matlockite-type lead fluorobromide
functional: rVV10
elastic tensor component C33: 48.4 GPa
elastic tensor component C44: 19.6 GPa
elastic tensor component C66: 28.4 GPa

rock-salt vanadium nitride (space group Fm-3m, no. 225)
functional: PBE0
elastic tensor component C33: 646 GPa
elastic tensor component C44: 155 GPa
elastic tensor component C66: 155 GPa
lab value: VN (Fm-3m): C44 133 GPa (film, line-focus acoustic microscopy)

β-iron monoboride
functional: PBE0
elastic tensor component C33: 311 GPa
elastic tensor component C44: 137 GPa
elastic tensor component C66: 146 GPa